Calculations on BSeS (space group P-1) with r²SCAN+rVV10 yield an E_hull of 74 meV atom⁻¹, a cohesive energy (E_coh) of 4.28 eV/atom and a crystallographic density Dx of 2.99 g/cm³.
With r²SCAN, we obtain for rock-salt tantalum(IV) carbide (space group Fm-3m) a mean atomic volume of 11 Å³/atom. As measured, it has a volume of 11.04 Å³/atom (diffraction).
With r²SCAN, we obtain for the Y-Ru-Cu compound Y3RuCu2 (space group P4/mmm) an interband ε2 at 3 eV of 6.5 and an interband ε2 at 5 eV of 9.5.
With HSE06 + spin-orbit coupling, we obtain for an Al0.6875Ga0.3125As0.1875Sb0.8125/Ga0.1875In0.8125As heterostructure on a (001) GaSb substrate a conduction band offset ΔEc (positive if lower in Al0.6875Ga0.3125As0.1875Sb0.8125) of -1.288 eV, a valence band offset ΔEv (positive if lower in Ga0.1875In0.8125As) of 0.173 eV, a computed Eg(Al0.6875Ga0.3125As0.1875Sb0.8125) of 1.337 eV and a computed Eg(In0.8125Ga0.1875As) of 0.221 eV.
With r²SCAN+D3(BJ), we obtain for Sc3In3AlGaN8 (space group P2/m) a mean atomic volume of 11 Å³/atom.
With r²SCAN, we obtain for the calcium tantalum nitride CaTa4N6 (space group Cmcm) an average partial charge on calcium by Bader partitioning of 1.50 e, an average partial charge on tantalum by Bader partitioning of 2.26 e and an average partial charge on nitrogen by Bader partitioning of -1.76 e.
Calculations on hexagonal GST225 with HSE06 + spin-orbit coupling yield an equilibrium electron-hole pair density of the undoped crystal at 300 K of 2.6e+18 cm^-3, an equilibrium electron-hole pair density of the undoped crystal at 600 K of 2.6e+19 cm^-3 and an equilibrium electron-hole pair density of the undoped crystal at 900 K of 7.4e+19 cm^-3.
Calculations on 413 MAX phase AlTi4N3(10-10) surface with PET-MAD, on structures that it relaxed and DFT didn't (remark: on (10−10), next to Al and Ti) yield an activation energy for N2* dissociation (ML potential energies and geometries) of 0.42 eV, a MLIP transition-state energy for N2 dissociation on MLIP-relaxed structures of -0.54 eV and an E_ads(dissociated N2, adjacent fragments, MLIP//MLIP) of -3.64 eV.
With G0W0 from r²SCAN, we obtain for chalcopyrite magnesium silicon diphosphide (space group I-42d) (on the r2SCAN structure) a computed energy gap of 2.3 eV. Measurements on it find a band gap of 2.34 eV (chalcopyrite, UV-vis-NIR transmittance).
With r²SCAN+U, we obtain for the rubidium zinc manganese fluoride Rb3ZnMn2F9 (space group P-3m1) a main component Vzz of the EFG tensor at Zn of 0.126 ×10²¹ V/m², a ηQ(Zn) of 0.00, a modulus of the zinc nuclear quadrupole coupling e²Qq/h of 0.372 MHz, a max. NQR freq. (Zn) of 0.112 MHz, a main component Vzz of the EFG tensor at Mn of -0.074 ×10²¹ V/m² and a ηQ(Mn) of 0.00.
Calculations on KMn(HSO4)(SO4)·2H2O (space group P1) with r²SCAN+U yield a magnetic moment per atom of 0.3 μB per atom.
With r²SCAN, we obtain for trichromium silicide (space group Pm-3n) a ΔHf of -0.2 eV/atom. Experimentally, it has a formation enthalpy of -138 kJ/mol (298 K).
With r²SCAN+rVV10, we obtain for the silver palladium gold fluoride AgPd2AuF8 (space group P-1) a mean atomic volume of 14 Å³/atom.
With r²SCAN+rVV10, we obtain for MoN(10-10) on MgO(100) a d_min (film–substrate) of 1.98 angstrom and an interfacial dipole energy of 2.51 eV.
Calculations on MgH2Se2O8(001) surface (space group P21/c) (top layer O, then H, O (out of SeO), Se (out of SeO), O and O, from the bulk band edges) with HSE06 yield a surface ionisation energy of 9.6 eV.
With r²SCAN, we obtain for the iron germanide Fe5Ge (space group P-3m1) a CIELAB lightness L* of 77, a CIELAB red-green coordinate a* of 4, a CIELAB b* of 5 and a C* of 6.
With r²SCAN+rVV10 with HSE06 band edges, we obtain for Pnma Ca3SiO(001) on F-43m GaN(110) a valence band offset ΔEv (positive if lower in GaN) of 2.85 eV and a conduction band offset ΔEc (positive if lower in GaN) of 0.404 eV.
With r²SCAN+rVV10, we obtain for the barium manganese scandium sulfide Ba2MnScS5 (space group Cmc21) a VB1–VB2 splitting in the spin channel of the VBM of 0.00 eV.
With r²SCAN with hybrid band edges, we obtain for the a-P0.8Mg0.2O2.2/ML MoS2 insulator-semiconductor interface (remark: a learned potential made the glass; this method failed its lab check) a conduction band discontinuity (P0.8Mg0.2O2.2 relative to MoS2) of 2.869 eV and a valence band discontinuity (barrier for holes) of 4.214 eV.
Calculations on erbium oxysulphide (space group P-3m1) with r²SCAN yield a single-axis rms displacement u_rms (Er, 0 K) of 0.029 angstrom, a single-axis rms displacement u_rms (O, 0 K) of 0.052 angstrom and a single-axis rms displacement u_rms (S, 0 K) of 0.047 angstrom.
Calculations on Pb4SSe2Te (space group C2/m) with HSE06 yield a computed min. direct gap of 0.912 eV.
Calculations on Ag(BF4)2 (space group C2/m) with r²SCAN+rVV10 yield a b-axis hole effective mass of 42 m₀.
With r²SCAN, we obtain for antiperovskite Sc3InC(111) surface (top layer half a layer of C, then Sc3In) an isotropic part of the surface stress tensor (positive for tension) of -0.2 N/m.
Calculations on CsCdAlSb2 (space group Cmme) with r²SCAN+rVV10 yield a mean atomic volume of 35 Å³/atom.
With r²SCAN+U, we obtain for vanadium(IV) oxyfluoride (space group P31) an E_hull of 18 meV atom⁻¹ and a crystallographic density Dx of 3.49 g/cm³. In experiments on VOF2 (phase not stated), the density is 3.396 g/cm³ (293 K, pycnometry).
Calculations on ErIn(BO3)2 (space group R-3) with r²SCAN yield a depth of the electron polaron state below the conduction band minimum of 2.11 eV and a self-trapping energy EST for electrons of 0.49 eV.
Calculations on CuCoPtS4 (space group Imma) (at 600 K) with r²SCAN yield a phonon frequency at which cumulative κ_lat reaches 50% of the total of 54 cm⁻¹ and a phonon frequency at which cumulative κ_lat reaches 90% of the total of 116 cm⁻¹.
With r²SCAN+rVV10, we obtain for Pd(001) on HfO2(−111) (baddeleyite structure) (remark: this method failed a lab check: a work of adhesion's change between two substrates) an ideal work of separation of 1.36 J/m², a work of adhesion (capped at twice the metal surface energy) of 1.36 J/m² and a contact angle of 110 degrees.
Calculations on the calcium magnesium titanium oxide CaMgTi2O6 (space group R3) with SOGGA yield a ΔHf of -3.1 eV/atom.
Calculations on Cd4MgS4Te (space group I-4m2) with PBEsol yield a Hill-averaged shear modulus GH of 16.26 GPa, an E_Hill of 44.42 GPa, an elastic stiffness constant C11 of 85.69 GPa, an elastic stiffness constant C12 of 35.52 GPa and an elastic stiffness constant C13 of 48.86 GPa.
With PET-OMat-S+D3(BJ) (machine-learned potential), we obtain for PtSe2Br6 (space group P-1) a min. optical phonon freq. at Γ (imag. as negative) of 31.63 cm⁻¹.
Calculations on the ruthenium copper phosphide Ru6CuP4 (space group P-6m2) with r²SCAN yield a mean atomic volume of 13 Å³/atom.